## Ba2Au3In (Fmmm)
r2SCAN results
distance between the nearest gold and indium atoms: 2.77 Å
distance between the nearest barium and gold atoms: 3.49 Å

## Ba3SrRu2O9 (P-3m1)
r2SCAN results
average spin moment per Ru atom including induced moments: 2.74 μ_B

## La6GeTe5 (C2/m)
r²SCAN+rVV10 results
distance between the nearest lanthanum and germanium atoms: 3.04 Å
distance between the nearest lanthanum and tellurium atoms: 3.22 Å

## CrVO4-type titanium orthosilicate
r2SCAN results
calculated E_gap: 2.07 eV

## LaHg2 (P6/mmm)
r2SCAN results
K_0: 57 GPa

## GdBiCr2O8 (Imm2)
r²SCAN+U shifted to the HSE06 gap results
refractive index at 589 nm for light polarized along a: 2.60
refractive index n_b at 589 nm: 2.75
n (E ∥ c, λ = 589 nm): 2.56

## LaNiGa3 (I-4m2)
r2SCAN results
formation energy: -0.59 eV atom⁻¹

## amorphous O0.6La0.4, Gd atom occupying a La site (Gd_{La})
HSE06 results
remark: this method failed its lab check; a learned potential made the glass; the carrier often lies away from the defect
std. dev. of the 0/-1 charge transition level (above VBM, over sites): 0.14 eV

## Sc2Si9B36C (Cm)
r2SCAN results
hull distance: 0.0 meV per atom
cohesive energy: 6.04 eV atom⁻¹
density: 2.59 g/cm^3

## Pm-3m LuPd(100) on a Cmce Ba5Sb4(001) substrate
r²SCAN+rVV10 results
minimum distance across the interface d_min: 2.68 Å
interface dipole potential step ΔV: 2.39 eV

## Ca3Cu2O5 (Immm), evaluated at temperature T = 300 K
r2SCAN results
frequency at which the normalised accumulated lattice thermal conductivity for 100 nm crystallites reaches 50%: 137 1/cm
frequency at which the normalised accumulated lattice thermal conductivity for 100 nm crystallites reaches 90%: 287 1/cm

## K2GeSe4 (P21/c), neutral Se vacancy, Se-rich
r²SCAN+rVV10 results
formation energy: 0.51 eV

## Y2PtAg (Amm2)
r2SCAN results
average volume per atom: 23.2 Å³/atom

## Ba2SrWO6 (C2/m)
HSE06 results
calculated min. direct gap: 4.45 eV
calculated band gap in the presence of spin-orbit coupling: 4.30 eV

## Ca3GeO (Imma), +2% uniaxial strain along [100], other dimensions held
r2SCAN results
calculated E_gap: 0.35 eV
experiment: unstrained Ca3GeO (Imma): band gap 0.8 eV (powder, diffuse reflectance)

## Sr5Cu2 (C2/c)
r2SCAN results
hull distance: 66 meV per atom
cohesive energy: 2.37 eV atom⁻¹
density: 3.43 g/cm^3

## SrTi2HfO6 (P-6m2)
HSE06 results
magnetic moment per atom: 0.20 μ_B/atom

## CsSr2NpO5 (Immm)
r2SCAN results
hull distance: 11 meV per atom
cohesive energy: 5.53 eV atom⁻¹
density: 6.29 g/cm^3
ΔE_f with SOC: -3.005 eV atom⁻¹

## RbLi2H3 (Immm)
PBEsol results
remark: without LO-TO splitting
highest optical phonon frequency at Γ: 976 1/cm

## ZrTiO4 (P2/c), -1% biaxial strain in the (010) plane
PBEsol results
average volume per atom: 10.4 Å³/atom

## Sr2HfVO6 (C2/m)
r²SCAN+U shifted to the HSE06 gap results
index of refraction at 589 nm almost perpendicular to the ab-plane: 2.13
refractive index n_b at 589 nm: 2.16
index of refraction at 6° to the a-axis for a wavelength of 589 nm: 2.25

## Immm Sr2PdO3(001) on an I4/mcm RbN3(112) substrate
r²SCAN+rVV10 results
work of separation: 0.50 J/m2
minimum distance across the interface d_min: 2.73 Å
interface dipole potential step ΔV: 0.08 eV

## rhombohedral double perovskite Ba2BiTaO6, Mo atom occupying a Bi lattice site (Mo_{Bi}), site fraction 1/4
PBEsol results
total magnetization of the cell: 3 μ_B
highest spin moment of any atom: 1.760 μ_B

## ZnSnTe2 (R3m)
HSE06 results
calculated E_gap: 0.84 eV

## Bi2AlTe2BrCl4 (C2/c)
r²SCAN+rVV10 results
number of 5p electrons per tellurium atom in filled states: 4.1
centre of gravity of the occupied Te 5p states with respect to the top of the valence band: -1.82 eV
number of 4p electrons per bromine atom in filled states: 5.5
centre of gravity of the occupied Br 4p states with respect to the top of the valence band: -2.24 eV
number of 3p electrons per chlorine atom in filled states: 5.5
centre of gravity of the occupied Cl 3p states with respect to the top of the valence band: -2.83 eV

## In3PAs2 (I-4m2)
PBEsol results
remark: without LO-TO splitting
highest optical phonon frequency at Γ: 300 1/cm

## MnNi3Ga2 (P-3m1), biaxially strained by -1.5% in the (0001) plane
PBEsol+SOC results
electronic DOS in a window of about ±0.2 eV centered on the Fermi energy: 0.599 states/eV per atom
highest spin moment of any atom: 3.281 μ_B
largest magnitude of the atomic orbital moment μ_L: 0.015 μ_B

## La2PdGa3 (P63/mmc)
r2SCAN results
number of 5d electrons per lanthanum atom in filled states: 2.3
DOS-weighted average of E − E_F over occupied La 5d states: -2.25 eV
number of 4f electrons per lanthanum atom in filled states: 0.2
DOS-weighted average of E − E_F over occupied La 4f states: -1.42 eV
number of 4d electrons per palladium atom in filled states: 9.2
DOS-weighted average of E − E_F over occupied Pd 4d states: -3.32 eV

## modderite (cobalt arsenide)
r2SCAN results
G: 86.1 GPa
E: 219 GPa
lateral contraction ratio ν: 0.27
density: 8.42 g/cm^3
bulk modulus: 160 GPa
elastic anisotropy index Aᵁ: 0.25
experiment: density 8.28 g/cm³ (modderite), bulk modulus 123 GPa (MnP-type orthorhombic, high-pressure diffraction)

## barium zirconium borate (R-3), Si atom occupying a B lattice site (Si_{B})
HSE06 results
E(+/0) - E_VBM: 3.70 eV
E_CBM - E(+/0): 2.36 eV
E(0/−) - E_VBM: 4.08 eV
E_CBM - E(0/−): 1.97 eV

## K2Ni2PuS4 (C2/m)
r2SCAN results
largest on-site spin moment (sphere-integrated): 4.48 μ_B

## BaMg2InGe (I4mm)
r2SCAN results
unscreened free-electron (Drude) plasma energy: 3.66 eV
lowest unscreened intraband plasma energy over electric-field directions: 2.30 eV
lowest volume plasmon energy E_p: 11.24 eV
LSPR quality factor −ε′/ε″ (λ = 633 nm): 0.01
absorptance averaged over the solar spectrum in the opaque limit: 49 %
visible transmittance T_vis at a film thickness of 10 nm: 28 %